AgMg<sub>4</sub>Y<sub>5</sub> in No. 123; r²SCAN; bulk modulus: 48 GPa
AgMgPdZn in No. 47; r²SCAN; bulk modulus: 105 GPa
AgNaRb<sub>2</sub>Se<sub>4</sub>Ti in No. 21; PBEsol; bulk modulus: 19 GPa
O<sub>9</sub>Rh<sub>2</sub>Se<sub>3</sub> in No. 176; r²SCAN; bulk modulus: 41 GPa
BiIrTi in No. 216; PBEsol; bulk modulus: 152 GPa
Ag<sub>2</sub>GePbS<sub>2</sub>Se<sub>2</sub> in No. 5; r²SCAN; bulk modulus: 36 GPa
Zr2SiAsS2 in P-4m2; r²SCAN; bulk modulus: 126 GPa
MoPt2Si3 in Pmc21; r²SCAN; bulk modulus: 208 GPa
BiGdSr in No. 139; r2SCAN+rVV10; bulk modulus: 40 GPa
Si<sub>3</sub>V<sub>3</sub>W<sub>2</sub> in No. 72; r²SCAN; bulk modulus: 244 GPa
Cd<sub>3</sub>STe<sub>4</sub>Zn<sub>2</sub> in No. 8; Stillinger-Weber (force field); bulk modulus: 50 GPa
CrN2 in P-6m2; r²SCAN; bulk modulus: 345 GPa; vs measured: CrN2 (P63/mmc): bulk modulus = 286 GPa (in situ high-pressure X-ray diffraction)
Au2Pb in Fd-3m; r²SCAN; bulk modulus: 96 GPa
La4Se3O in Pm-3m; PBEsol; bulk modulus: 84 GPa
Al<sub>2</sub>BaIn<sub>2</sub>O<sub>7</sub> in No. 176, at 4.5 GPa; HSE06; bulk modulus: 159 GPa
Ba<sub>3</sub>HfO<sub>9</sub>Ti<sub>2</sub> in No. 38; MACE-MPA-0+D3(BJ) (machine-learned potential); bulk modulus: 130 GPa